Formula, Symmetry, System, Theory, Remark, Result, experimental value
MnCmOTe2, C2/m, -, r2SCAN, -, Mn 3d PDOS at EF (states/eV/Mn atom) 0.19; Fermi-level density of states projected onto Cm 6d orbitals (eV⁻¹ per Cm atom) 0.046; Fermi-level density of states projected onto Cm 5f orbitals (eV⁻¹ per Cm atom) 0.022; O 2p PDOS at EF (states/eV/O atom) 0.025; Te 5s PDOS at EF (states/eV/Te atom) 0.011; Te 5p PDOS at EF (states/eV/Te atom) 0.38, -
C4S6, P2_1/c, "-3% biaxial strain in the (010) plane, other dimensions held", DD-RSH-CAM, -, theoretical band-gap energy 3.11 eV, -
amorphous O45.45Si36.36N18.18, -, "H dopant on a N site (H_{N}), mean over sites", HSE06, this method failed its lab check in oxides; a learned potential made the glass; HSE06 spreads holes too much in silica; only 1 of 6 sites gave a value, effective U for charge state 0 3.69 eV, -
ZrNb4Mn5, P4/mmm, -, HSE12s, -, "near-Fermi-level density of states (DOS, window half-width ≈ 0.2 eV) 0.245 states/eV per atom", -
"BaSn0.5Ti0.5O3/BaSnO3 heterojunction, coherently strained to (001)-oriented BaSnO3", -, -, a dielectric-dependent hybrid with spin–orbit coupling, this method failed a lab check: barrier for electrons, conduction-band offset (BaSnO3 minus BaSn0.5Ti0.5O3) -1.871 eV, -
Li5CoN2Br, P4/mmm, -, r2SCAN shifted to the HSE06 gap, -, n(0) 2.03; ε_inf 4.10; real part of the complex refractive index at 589 nm 2.12; long-wavelength birefringence 0.225; birefringence value (Δn) at λ = 589 nm 0.261; threshold energy for direct absorption of 1 per micrometer 2.76 eV, -
Hf2Hg, I4/mmm, "(001) surface plane, top layer Hg, then Hf", r2SCAN, -, electron work function 4.13 eV, -
Sr3Zn3Ga2, Cmcm, -, r2SCAN, -, interband part of Im ε(ω) at a photon energy of 0.5 eV 55; interband part of Im ε(ω) at a photon energy of 0.75 eV 35; interband part of Im ε(ω) at a photon energy of 1 eV 25; interband part of Im ε(ω) at a photon energy of 1.25 eV 26; interband part of Im ε(ω) at a photon energy of 1.5 eV 24; interband part of Im ε(ω) at a photon energy of 2 eV 18, -
In3CrF6, Fm-3m, -, r2SCAN+U, -, density-of-states mass of conduction electrons 1.7 m₀; effective density of states in the conduction band at 300 K 5.3e+19 per cm³; energy separation to the next conduction band of the same spin 0.28 eV; hole mass 2.7 m₀; hole DOS effective mass 5.5 m₀; NV (300 K) 3.3e+20 per cm³, -
Sc6AlSb2, P-62m, -, r2SCAN, -, total DOS at the Fermi energy calculated with SOC 0.65 per eV per atom, -
Y11AgNb3ReO28, P1, (122) surface plane, r2SCAN, -, surface energy γ 0.85 J m-2, -
MgLa2Co2, Cmmm, -2.4% uniaxial strain along [001], r2SCAN, -, "near-Fermi-level density of states (DOS, window half-width ≈ 0.2 eV) 0.781 states/eV per atom; degree of spin polarisation around EF -23.56 %; maximum spin magnetic moment on a single atom 1.332 μ_B", -
BaHgZn2Ga, Imm2, at 2 GPa, PBEsol, -, "near-Fermi-level density of states (DOS, window half-width ≈ 0.2 eV) 0.573 states/eV per atom", -
Na5C4S2, Cmcm, no spin, r2SCAN, -, formation energy -0.65 eV atom⁻¹, -
Rb3K3Te2S4, P-62m, -, r2SCAN+rVV10 shifted to the HSE06 gap, -, n(0) 1.96; ε_inf 3.86; real part of the complex refractive index at 589 nm 2.13; long-wavelength birefringence 0.534; birefringence value (Δn) at λ = 589 nm 0.804; threshold energy for direct absorption of 1 per micrometer 2.94 eV, -
Rb3RhF6, C2/m, -, r2SCAN, -, mean atomic volume 18.7 Å3/atom, -
Sr8As2P3, Cmmm, -, r2SCAN+rVV10, -, mean Bader charge on strontium atoms 1.34 e; mean Bader charge on arsenic atoms -2.25 e; mean Bader charge on phosphorus atoms -2.08 e, -
Na4InIr3S8, R-3m, -, r2SCAN, -, electron effective mass in the ab plane 0.40 m₀; electron m* (∥ c) 0.87 m₀, -
C5H6O3, P2_1/c, -, r2SCAN+rVV10, -, mean atomic volume 8.9 Å3/atom, "volume 9.47 Å³/atom (100 K, diffraction)"
PdPtB, Pmn2_1, -, r2SCAN, -, interband part of Im ε(ω) at a photon energy of 0.5 eV 13; interband part of Im ε(ω) at a photon energy of 0.75 eV 14; interband part of Im ε(ω) at a photon energy of 1 eV 12; interband part of Im ε(ω) at a photon energy of 1.25 eV 9.4; interband part of Im ε(ω) at a photon energy of 1.5 eV 11; interband part of Im ε(ω) at a photon energy of 2 eV 17, -
V-phase Sc2AlSi2, -, "(310) surface plane, top layer Si, then Sc", r2SCAN, -, surface energy γ 1.34 J m-2, -
RuPt, P4/mmm, -, PBEsol, -, mean atomic volume 14.1 Å3/atom, -
ZrNiP, P-6m2, -, r2SCAN, -, interband part of Im ε(ω) at a photon energy of 3 eV 13; interband part of Im ε(ω) at a photon energy of 5 eV 12, -
Ba2PdAg, P4/mmm, -, r2SCAN, -, interband part of Im ε(ω) at a photon energy of 3 eV 11; interband part of Im ε(ω) at a photon energy of 5 eV 4.9, -